DFT results

## Cs2GeCl3F (Pnma), (201) surface
DFT-r2SCAN results
surface energy: 0.11 J/m²

## film of Bi2MoO6(100) (Pca2_1) on SrTiO3(100) (Pm-3m)
r²SCAN+rVV10 with HSE06 band edges results
valence offset (film less substrate): -0.453 eV
conduction offset (film less substrate): -0.743 eV

## Sr0.65Ca0.35MoO4 (I4_1/a), randomly mixed alloy
DFT-HSE06 results
gaps to the conduction edge at other points (near k = (0.35, 0.54, 0)): 5.37 eV

## Ni5P (C2/m)
DFT-r2SCAN results
magnetisation: 0.083 T
spin polarisation at Fermi level: -23 %

## TlCl(110) (Pm-3m)/BN(110) (F-43m) stack
r²SCAN+rVV10 results
work of separation: 0.385 J/m²
shortest distance across: 2.05 Å
interface dipole: -0.891 eV

## Sr3Cu4As4 (P-3m1)
DFT-r2SCAN results
elastic constant (C11): 128 GPa
elastic constant (C12): 50.9 GPa
elastic constant (C13): 35.6 GPa
elastic constant (C33): 104 GPa
elastic constant (C44): 24.1 GPa
elastic constant (C14): -5.0 GPa

## CaCoN3 (001) surface (C2/m), top layer N, then N, from the bulk band edges
DFT-r2SCAN results
surface electron affinity: 4.20 eV

## Ba3Ca2Si2N6 (C2/c)
DFT-r2SCAN results
highest phonon frequency: 868 cm-1
highest longitudinal phonon frequency at gamma: 868 cm-1
mean phonon frequency: 347 cm-1
Debye temperature of the mean phonon frequency: 666 K
widest phonon gap: 69 cm-1
zero point energy: 64.6 meV/atom

## AgSbOS (Pbcm)
DFT-HSE06 results
calculated least direct gap: 2.30 eV
calculated band gap with spin-orbit coupling: 2.23 eV
calculated least direct gap with spin-orbit coupling: 2.26 eV

## SrUMoO6 (C2/c)
r²SCAN+U results
nearest neighbours (Mo–O): 1.95 Å
nearest neighbours (U–O): 2.05 Å
nearest neighbours (Sr–O): 2.54 Å

## ZrPt3 (P63/mmc)
DFT-r2SCAN results
interband ε2 (0.5 eV): 19
interband ε2 (0.75 eV): 25
interband ε2 (1 eV): 26
interband ε2 (1.25 eV): 26
interband ε2 (1.5 eV): 37
interband ε2 (2 eV): 34

## double perovskite Ba2CaOsO6
DFT-r2SCAN results
volume: 14.6 Å³ per atom
measured: volume = 14.60 Å³/atom (diffraction)

## phosphorus (R-3m), C2/m starting geometry
HSE06+D3(BJ) results
remark: doubtful: it includes the strain energy of another functional's geometry
energy relative to the R-3m structure: 0.02 meV/atom

## Sc2IrAg (P4/mmm)
DFT (LDA) results
remark: doubtful: it includes the strain energy of another functional's geometry
energy of formation: -0.68 eV per atom

## RBBF (R32)
DFT-r2SCAN results
isochoric specific heat at 298 K: 0.697 J/(g K)

## Bi4InSe7 (P-3m1)
r²SCAN+rVV10 results
volume: 28.4 Å³ per atom